First-principles data

Al3YN4 (Cm), nitrogen monovacancy, 2a site at (0.57, 0, 0.27)
functional: r²SCAN with HSE06 band edges
remark: further charges may be stable
ZPL energy for electron capture by the +2 charge state: 2.13 eV
relaxation energy for electron capture in charge state +2: 0.82 eV
average phonon energy for electron capture in charge state +2: 47 meV
lower bound to the Huang-Rhys S factor for electron capture at a centre in charge state +2: 17.4
classical electron capture barrier for charge state +2: 0.52 eV
emission maximum assuming radiative electron capture by a center of charge +2: 1.31 eV

BiAgSr (P-6m2)
functional: DFT (r2SCAN)
E_f: -0.66 eV atom⁻¹

TaCo2In (Fm-3m)
functional: HSE12s
remark: doubtful
minimum optical phonon frequency ω_min at the Γ point (imaginary modes negative): 151.8 1/cm

V8C2N (C2/m)
functional: DFT (r2SCAN)
V/N: 11.3 Å³ per atom

cubic BaO(100) deposited on cubic Si(100), fit 2
functional: r²SCAN+rVV10
smallest cross-interface atomic separation: 1.65 Å
interface dipole potential: -2.73 eV

ZrCrSbO6 (P42nm)
functional: r²SCAN+U
valence-band hole effective mass within the ab plane: 12 m_0
effective hole mass along the crystallographic c axis: 47 m_0

Zn6PtIrBa2(100) (Fm-3m), a half layer of Ba2Zn2 termination above IrPtZn4
functional: DFT (r2SCAN)
average surface stress (fxx + fyy)/2 (positive in tension): 0.9 N/m

Co3SnGe2 (P6/mmm)
functional: PET-OMat-S (machine-learned potential)
minimum optical phonon frequency ω_min at the Γ point (imaginary modes negative): 78.89 1/cm

YCu4Zn (F-43m)
functional: DFT (r2SCAN)
Bader partial charge averaged over Y sites: 1.65 e
Bader partial charge averaged over Cu sites: -0.39 e
Bader partial charge averaged over Zn sites: -0.10 e

rhombohedral ScF3 (R-3c)
functional: hybrid DFT (HSE06)
calculated energy band gap: 8.90 eV

LiCa3OsO6 (R-3c)
functional: DFT (r2SCAN)
V/N: 12.1 Å³ per atom
measured: volume 12.17 Å³/atom (290 K, diffraction)

Ba2CoPtO6 (P-3m1)
functional: r²SCAN+U
second-order elastic constant C11: 153 GPa
second-order elastic constant C12: 56.7 GPa
second-order elastic constant C13: 37.0 GPa
second-order elastic constant C33: 197 GPa
second-order elastic constant C44: -1.3 GPa
second-order elastic constant C14: 1.4 GPa

AuPt3Mg4(101) (P4/mmm), Pt termination above Mg and Au
functional: DFT (r2SCAN)
workfunction: 4.03 eV

AlTlNa2O4 (I-4)
functional: DFT (r2SCAN)
distance between the nearest aluminum and oxygen atoms: 1.77 Å
distance between the nearest thallium and oxygen atoms: 2.15 Å
distance between the nearest sodium and oxygen atoms: 2.27 Å

LaZn3P3 (P63/mmc)
functional: DFT (r2SCAN)
ΔE(VB1–VB2): 0.00 eV

211 MAX phase AlCr2C
functional: DFT-PBE
elastic stiffness c33: 355 GPa
elastic stiffness c44: 129 GPa
elastic stiffness c66: 139 GPa

Pd7Co (Fm-3m)
functional: PET-OMat-S (machine-learned potential)
minimum optical phonon frequency ω_min at the Γ point (imaginary modes negative): 66.09 1/cm

Zr4RhCu3 (R-3m)
functional: DFT (r2SCAN)
zz component of the Rh electric-field-gradient tensor in its principal axis system: 0.60 ×10²¹ V/m²
EFG asymmetry parameter η at the Rh site: 0.00

PbRhCeH2 (P63/mmc)
functional: DFT (r2SCAN)
D(EF): 0.66 per eV per atom

orthorhombic BeSiN2 (Pna21), silicon-on-beryllium antisite, at the defect's most favorable μ limit
functional: r²SCAN with HSE06 band edges
remark: further charges may be stable
formation energy ΔEf with the Fermi level at the center of the bandgap: 1.38 eV

orthorhombic Sr2SnS4(100) deposited on rhombohedral Sb2Te2Se(0001)
functional: r²SCAN+rVV10
work of interfacial separation: 0.27 J/m²
smallest cross-interface atomic separation: 3.26 Å
interface dipole potential: -0.23 eV

Co6Ti5Sc (Immm)
functional: DFT (r2SCAN)
Sc atomic magnetic moment μ(Sc): -0.22 μ_B

ScCr2Pd9 (P4/mmm)
functional: DFT (r2SCAN)
maximum spin moment within an atomic sphere: 3.45 μ_B

MgH2Se2O8 (P21/c), at 300 K
functional: DFT (r2SCAN)
median mean free path (MFP) of heat-conducting phonons: 15 nm

BaSr2S3 (Immm)
functional: r²SCAN+rVV10
one-dimensional r.m.s. amplitude of vibration of barium atoms at 298 K: 0.093 Å
one-dimensional r.m.s. amplitude of vibration of strontium atoms at 298 K: 0.095 Å
one-dimensional r.m.s. amplitude of vibration of sulfur atoms at 298 K: 0.098 Å

Am2AtBr3 (P63mc)
functional: r²SCAN+rVV10
At atomic magnetic moment μ(At): -0.04 μ_B

6H-SiC(000-1)/IrSn interface
functional: DFT (r2SCAN)
interface energy: 1.24 J/m²

Pr2(C2O4)3·6H2O (P-1)
functional: r²SCAN+rVV10
ΔE(VB1–VB2): 0.39 eV

AuRuLa2 (P2/m)
functional: DFT (r2SCAN)
distance between the nearest lanthanum and ruthenium atoms: 2.81 Å
distance between the nearest lanthanum and gold atoms: 3.28 Å

Sr2NF (Fd-3m)
functional: DFT (r2SCAN)
2p orbital population per N atom (occupied states): 4.9
normalized first moment of the occupied N 2p projected density of states about the VBM: -0.35 eV
2p orbital population per F atom (occupied states): 5.8
normalized first moment of the occupied F 2p projected density of states about the VBM: -6.10 eV

Cd4P7Te (P1), far pair
functional: DFT-PBEsol
calculated largest spacing between adjacent energy levels near the Fermi level: 0.287 eV
calculated energy gap between occupied and unoccupied states: 0.287 eV

VSF3 (P21/c)
functional: r²SCAN+U
V/N: 14.8 Å³ per atom